First-principles data

DFT (r2SCAN) predicts that the (100) surface of Ho2CdGe2 (P4/mbm) (ending in Cd over Ge and, on the other side, ending in Ge over Ho) has an averaged surface energy E_surf of 1.18 J m-2 and an average tensile surface stress (τ_11 + τ_22)/2 of 0.7 N/m. r²SCAN+rVV10 with HSE06 band edges gives Pnnm NiSb2(110) deposited on I222 Ag2BaSnSe4(100) (remark: this method failed a lab check: a barrier's change between two metals on one substrate) a Φ_Bn of 0.74 eV and a Φ_Bp of 0.14 eV. DD-RSH-CAM predicts that a Ru_{i} center in 2H-WSe2 has a (−/2−) charge transition level above the VBM of 1.44 eV and a (−/2−) charge transition level below the CBM of 0.08 eV. hybrid DFT (HSE06) predicts that NiMo (Pm-3m) has a density of states within about 0.2 eV of the Fermi energy of 0.615 states/eV per atom and an average Fermi velocity of 6.106 10⁵ m/s. AM05 gives TaAu4 (I4/m) a density of states within about 0.4 eV of the Fermi energy of 0.653 states/eV per atom. r²SCAN+rVV10 gives C15H12F2N4O (P-1) an electron effective mass m_e* at 19° to [11−1] of 1.9 m_0, a conduction-band effective mass at 12° from the a axis of 5.9 m_0 and an electron effective mass m_e* at 17° to [1−1−1] of 17 m_0. DFT (r2SCAN) predicts that YNiGe2 (Cmcm) has a square root of the per-axis mean-square displacement (MSD) of Y at 0 K of 0.040 angstrom, a square root of the per-axis mean-square displacement (MSD) of Ni at 0 K of 0.043 angstrom and a square root of the per-axis mean-square displacement (MSD) of Ge at 0 K of 0.041 angstrom. DFT (r2SCAN) gives Rh4PdPt5 (P4/mmm) an ε_2^inter(3 eV) of 13 and an ε_2^inter(5 eV) of 4.3. r²SCAN+U predicts that Ca3Mn2Si3O12 (I41/a) (at 600 K) has a median mean free path (MFP) of heat-conducting phonons of 7.3 nm, a median group velocity v_g of the heat carriers of 4.0 km s⁻¹ and a thermal-conductivity-weighted median phonon lifetime of 1.5 ps. DFT (r2SCAN) predicts that GaPO4 (I-4) (+1% uniaxial strain along [110]) has a computed E_gap of 5.52 eV. As measured, unstrained GaPO4 (P3121) has a band gap of 7.1 eV. r²SCAN+rVV10 predicts that PaF5 (I4/m) has a formation energy of -3.98 eV per atom. DFT (r2SCAN) gives MgZnO2 (Pna21) a wavenumber of the highest-lying longitudinal polar phonon of 670 1/cm. hybrid DFT (HSE06) gives Cs3BiU2S9 (P-3m1) a computed E_gap of 1.26 eV. DFT (r2SCAN) gives the (010) surface plane of CaPtGa2 (Cmcm) (terminated by Ca over 2 Ga) a mean tensile surface stress (τ_11 + τ_22)/2 of 0.4 N/m. DFT (r2SCAN) predicts that Ti2Cr4Ga3C3 (C2/c) has a DOS(E_F) of 0.40 per eV per atom. r²SCAN+U gives FrMgCoF6 (Imma) a magnitude of the Co spin magnetic moment with spin-orbit coupling of 3.15 μ_B. r²SCAN + spin-orbit coupling predicts that n-type conduction in YbAgBi (P63mc) (remark: The undoped crystal's own electrons and holes change the coefficient by 10 μV/K or more up to 10²¹ per cm³ at 300 K, up to 10²¹ at 600 K and up to 10²¹ at 900 K, and the second set's often at heavier doping and lower temperature too. Those values hang on the overlap, and on giving electrons and holes the same relaxation time. r2SCAN can close a real gap) has a S (600 K, doping 1e+18 cm⁻³) of -77 uV/K, a S (600 K, doping 1e+19 cm⁻³) of -77 uV/K, a S (600 K, doping 1e+20 cm⁻³) of -76 uV/K and a S (600 K, doping 1e+21 cm⁻³) of -68 uV/K. DFT (r2SCAN) gives CaZn6Ga6 (Immm) a NN Ga–Ga separation of 2.60 angstrom, a NN Zn–Zn separation of 2.64 angstrom, a distance between the nearest zinc and gallium atoms of 2.66 angstrom and a distance between the nearest calcium and gallium atoms of 3.15 angstrom. DFT (r2SCAN) gives Ba3Si2B6O16 (P-1) (at 300 K) a κ_lat of 3.5 W/(m·K), a phonon thermal conductivity of the isotopically pure crystal of 3.5 W/(m·K), a lattice thermal conductivity at a grain size of 100 nm of 2.7 W/(m·K), a lattice thermal diffusivity of 1.6 mm²/s, a heat capacity at constant volume (C_v) of 2.11 MJ/(m³ K) and a heat-capacity-weighted mean anharmonic linewidth relative to frequency (%) of 1.6. DFT (r2SCAN) gives Mg16MnAl12 (R3m) an avg. Bader charge (Mg) of 1.39 e, an avg. Bader charge (Mn) of -0.31 e and an avg. Bader charge (Al) of -1.82 e. DFT (r2SCAN) predicts that Pt2RhGa (Fmmm) has an optical reflectivity R at 450 nm of 64 %, an optical reflectivity R at 550 nm of 62 %, an optical reflectivity R at 633 nm of 61 % and an optical reflectivity R at 650 nm of 60 %. r²SCAN+rVV10 with HSE06 band edges predicts that Pnma BaCu2S2(101) on P-6m2 InSe(0001) has a valence band offset E_v(BaCu2S2) − E_v(InSe) of 0.724 eV and a conduction band offset E_c(BaCu2S2) − E_c(InSe) of 1.65 eV. HSE06+BSE predicts that La2CN2O2 (P-3m1) (remark: doubtful) has a lowest direct exciton binding energy of 0.774 eV and a refractive index at 589 nm including excitonic effects of 2.089. r²SCAN+rVV10 gives CsDyCdSe3 (Cmcm) (remark: without LO-TO splitting) a top zone-centre optical mode of 213 1/cm.